crystal, space group, case, experimental value, method, volume per atom [Å3/atom]
CoPdAs6, C2/m, -, -, MACE-MPA-0 (machine-learned potential), 19.2
CaTaO₂N (calcium tantalum oxynitride), #26, -, -, optB88-vdW, 12.4
BaSrNi2S6, P-3m1, 2 + 2 superlattice, -, MACE-MPA-0 (machine-learned potential), 20.8
scheelite CrErO₄, -, -, CrErO4 (I41/amd): volume = 12.89 Å³/atom (diffraction), r2SCAN+U, 11.4
Co₃Fe₃Si₂, #160, -, -, r²SCAN, 10.8
Y₃La₄SrTe₈, #166, -, -, r2SCAN+rVV10, 32.1
CrWB₂, #109, -, -, SevenNet-l3i5 (machine-learned potential), 9.5
GaAlAu₁₀Sr₂, #115, -, -, r²SCAN, 19.8
Pd₂CrSi₃, #26, -, -, r²SCAN, 13.7
C40 chromium disilicide, -, -, volume = 12.02 Å³/atom (diffraction), HSE06+D3, 11.0
AgRh, #221, -, -, HSE12, 15.7
CuRh, #59, -, -, r²SCAN, 12.8
Zn₂HgCdSe₄, #160, -, -, r²SCAN, 25.9
AuMn₁₁Se₁₂, #12, -, -, r2SCANh, 20.2
Hf₂LaMg₃, #123, -, -, r²SCAN, 24.0
BaSb₂Al₂O₇, #155, -, -, PBEsol, 17.1
LiAuCl₄ (lithium tetrachloroaurate), #15, -, -, r2SCAN+rVV10, 22.8
gamma-manganese sulfide, -, -, MnS (F-43m): volume = 21.95 Å³/atom (diffraction), r²SCAN, 21.4
Al₂ZnTi, #123, -, -, revTPSS, 14.9
AgPdSrBa, #216, -, -, r²SCAN, 29.4
AgBa₂Sb, #160, -, -, SCAN, 43.9
Mg4SnTe2Se3, Cm, -, -, PET-OMat-S (machine-learned potential), 31.3
Sn₂CaS₃, #164, at 1.5 gigapascals, -, r²SCAN, 23.9
W₃Si₄O₈S₆, #2, -, -, r2SCAN+rVV10, 15.8
BaCdZnSb2, Pnma, -, -, HSE06+D3, 28.1
Co₂MgF₆, #162, -, -, LDA, 10.4
Ti₂PaNa₂S₆, #12, -, -, r²SCAN, 21.7
Al₃InAsPSb₂, #8, -, -, SCAN+rVV10, 26.3
TaTlS₃, #62, -, volume = 22.97 Å³/atom (diffraction), PBE0, 24.1
CuSrSe₂, #63, ε_biax = +2.4% in the (001) plane, -, r²SCAN, 27.2
Sn₃Ti₅S, #193, -, -, r²SCAN, 17.8
CeTe3, Cmcm, -, CeTe3 (Ama2): volume = 31.13 Å³/atom (diffraction), r2SCAN+rVV10, 31.5